First-principles data

- hexagonal lanthanum(0001) covered by tantalum disilicide (10-10): r²SCAN+rVV10 separation work 2.94 J m⁻², shortest distance across the interface 2.79 Å, ΔΦ (TaSi₂ relative to La) 0.45 eV
- titanium aluminum nitride Ti₃AlN (#221), +1.5% isotropic strain within the (111) plane: DFT (r2SCAN) strain energy per atom 3.619 meV per atom, ⟨σ∥⟩ (tension positive) 2.865 GPa
- Nb₀.₅V₀.₅Al₃ (#139), randomly substituted solid solution: DFT (r2SCAN) cell volume per atom 15 Å^3/atom
- Sr-Au-Al compound SrAu₂Al (#62), (100) slab, outermost layer Au, subsurface SrAu: DFT (r2SCAN) WF 3.5 eV
- Sr4SnO6 (R-3c), Sb substituting for Sn, 1 in 4: DFT (PBEsol) ΔE_sub 1.9 eV
- SiSn (Sn content 12.5%)/SiGe (Ge content 59.375%) heterostructure on Si(001): HSE06 + SOC electron barrier from Si₀.₈₇₅Sn₀.₁₂₅ into Si₀.₄₀₆₂₅Ge₀.₅₉₃₇₅ 0.241 eV, hole barrier from Si₀.₈₇₅Sn₀.₁₂₅ into Si₀.₄₀₆₂₅Ge₀.₅₉₃₇₅ -0.127 eV, calculated bandgap of Si₀.₈₇₅Sn₀.₁₂₅ 0.600 eV, calculated bandgap of Si₀.₄₀₆₂₅Ge₀.₅₉₃₇₅ 0.713 eV
- C6H12PN3S (R3m): r²SCAN+rVV10 cell volume per atom 9 Å^3/atom; vs expt.: volume = 9.02 Å³/atom (diffraction)
- Ga0.933Au0.067Sb (F-43m), random alloy: r²SCAN+rVV10 ΔHf -0.2 eV/atom
- potassium copper tin telluride K₂Cu₂SnTe₄ (#72): r²SCAN+rVV10 density ρ 4.96 g/cm^3, energy relative to competing phases 46 meV per atom, cohesion energy 3.14 eV/atom
- C₃₅H₂₄Cu₂N₂O₁₄ (#2): r²SCAN+rVV10 calculated bandgap 1.3 eV
- WO2(SeO3) (Cc), holes: HSE06 + SOC Seebeck coefficient at 900 K and a carrier concentration of 1e+18 cm⁻³ 749 μV K⁻¹, Seebeck coefficient at 900 K and a carrier concentration of 1e+19 cm⁻³ 551 μV K⁻¹, Seebeck coefficient at 900 K and a carrier concentration of 1e+20 cm⁻³ 353 μV K⁻¹, Seebeck coefficient at 900 K and a carrier concentration of 1e+21 cm⁻³ 160 μV K⁻¹
- NiO₆SrTe (#149): r²SCAN+U and r²SCAN frequency of the strongest Raman-active phonon 608 cm^-1, area percentage of the strongest Raman peak 43, scattering efficiency of the strongest Raman line 1600 ×10⁻⁹ per cm per sr, Raman scattering efficiency integrated over the whole spectrum 3800 ×10⁻⁹ per cm per sr, average high-frequency dielectric constant ε∞ 4.69
- indium telluride InTe (#225), +4.5% shear deformation between [001] and [110]: DFT (r2SCAN) ⟨dNN⟩ 3.115 Å, minimum distance from Te to its nearest neighbors 3.115 Å, distance from Te to its farthest first-shell neighbor 3.115 Å
- nickel manganese fluoride NiMnF₆ (#148): hybrid DFT (HSE06) optical permittivity ε_opt 2.92, refractive index 1.71, birefringence δ 0.033, sub-bandgap reflectance 0.069, electronic contribution to the polarizability 8.55 Å³ per formula unit
- indium aluminum selenide InAlSe₂ (#15): r²SCAN+rVV10 K0 25 GPa
- ZrNiAsP (P4/nmm): DFT (r2SCAN) cell volume per atom 15 Å^3/atom
- K2NaAlF6 (Fm-3m), at 300 K: DFT (r2SCAN) κL 2.0 W/m-K, isotope-pure lattice thermal conductivity (LTC) 2.0 W/m-K, lattice thermal conductivity κL for 100 nm grains 1.7 W/m-K, lattice component of thermal diffusivity 0.74 mm²/s, CV 2.65 MJ/(m³ K), anharmonic phonon line width in % of frequency (heat-capacity-weighted average) 6.4
- HfNiGa (P-62m): DFT (r2SCAN) DOS at EF with SOC 0.26 per eV per atom
- strontium iridium boride SrIr₃B₂ (#191): DFT (r2SCAN) electronic DOS at the Fermi energy 0.16 per eV per atom
- manganese iron cobalt silicide MnFeCoSi (#131): DFT (r2SCAN) ΔHf -0.3 eV/atom
- RuSSe (#31): DFT (r2SCAN) elastic tensor component C44 120 GPa, elastic tensor component C55 72.9 GPa, elastic tensor component C66 124 GPa
- Zr-Ti compound Zr₅Ti (#189): DFT (r2SCAN) ε2 at 0.5 eV excluding the intraband (Drude) term 80, ε2 at 0.75 eV excluding the intraband (Drude) term 58, ε2 at 1 eV excluding the intraband (Drude) term 51, ε2 at 1.25 eV excluding the intraband (Drude) term 42, ε2 at 1.5 eV excluding the intraband (Drude) term 38, ε2 at 2 eV excluding the intraband (Drude) term 28
- amorphous SiO2, Ga on Si's site, mean over sites: hybrid DFT (HSE06) (remark: this method missed its lab check; a learned potential made the glass; HSE06 spreads holes too much in silica) vertical trap level above the valence band edge for q = 0 → -1 3.47 eV, 0 → -1 charge transition level below the conduction band bottom, atoms fixed in the relaxed structure of charge state 0 4.02 eV, vertical trap level above the valence band edge for q = -1 → 0 0.61 eV, -1 → 0 charge transition level below the conduction band bottom, atoms fixed in the relaxed structure of charge state -1 6.89 eV, vertical trap level above the valence band edge for q = -2 → -1 6.58 eV, -2 → -1 charge transition level below the conduction band bottom, atoms fixed in the relaxed structure of charge state -2 0.92 eV
- Pt-Cu-Au compound Pt₂Cu₅Au₂ (#12): DFT (r2SCAN) R(450 nm) 55 %, R(550 nm) 61 %, R(633 nm) 65 %, R(650 nm) 65 %